DFT results

1. Y2RuIr in Fm-3m: r2SCAN atomic volume 19.7 A^3/atom
2. Y2Ni2Sn in Immm: r2SCAN atomic volume 19.8 A^3/atom
3. Mg6Ni2Ag in C2/m: r2SCAN atomic volume 17.1 A^3/atom
4. CoBr2 in P-3m1: optB88-vdW atomic volume 24.1 A^3/atom
5. TiPtSi in F-43m: PBEsol atomic volume 16.6 A^3/atom
6. VMnGa2 in F-43m: LDA atomic volume 12.3 A^3/atom
7. Y4Rh7Sb6 in Im-3m: r2SCAN atomic volume 19.7 A^3/atom
8. Sr2Nd4Y2Bi4O6Te in I4mm: r2SCAN atomic volume 24.3 A^3/atom
9. Li2Sn(OH)6 in P21/c: r2SCAN atomic volume 8.5 A^3/atom
10. RbGa2P5O16 in Pc: r2SCAN atomic volume 13.5 A^3/atom [measured: volume 13.42 Å³/atom (diffraction)]
11. SrIr2O6 in P-31m: r2SCAN atomic volume 14.1 A^3/atom
12. Cu4P3S4 in P-1, -1.6% biaxial strain in the (001) plane: MACE-MPA-0 (machine-learned potential) atomic volume 18.7 A^3/atom
13. TlMgNpBr6 in P-31c: r2SCAN+rVV10 atomic volume 34.7 A^3/atom
14. Rh2Si in Pnma: r2SCAN atomic volume 13.2 A^3/atom
15. NpMn2Si2 in I4/mmm: PET-OMat-S (machine-learned potential) (remark: doubtful: it relaxed to a cell whose proportions differ from the given one's by over 8%) atomic volume 15.1 A^3/atom
16. CsSnFBr2 in P21/m, at 1.5 GPa: MACE-MPA-0 (machine-learned potential) atomic volume 30.5 A^3/atom
17. Hf3SiO8 in C2: r2SCAN atomic volume 10.6 A^3/atom
18. Zr4NiGaN2 in P-6m2, +1.5% biaxial strain in the (0001) plane: SOGGA atomic volume 15.3 A^3/atom
19. Ge4Te3S in R3m: r2SCAN atomic volume 26.3 A^3/atom
20. MgMn2O4 in R3m: r2SCAN (remark: not the ground state) atomic volume 10.6 A^3/atom [measured: MgMn2O4 (I41/amd): volume 10.88 Å³/atom (diffraction)]
21. Ru3Ni2 in Cmmm: PET-OMat-S (machine-learned potential) atomic volume 12.7 A^3/atom
22. PtSiS3 in Pmma: r2SCAN+rVV10 atomic volume 20.6 A^3/atom
23. FeSe2 in Cmce: r2SCAN+rVV10 atomic volume 19.8 A^3/atom [measured: FeSe2 (Pnnm): volume 16.52 Å³/atom (198 K, diffraction)]
24. Ca2InSi in P21/m: r2SCAN atomic volume 27.5 A^3/atom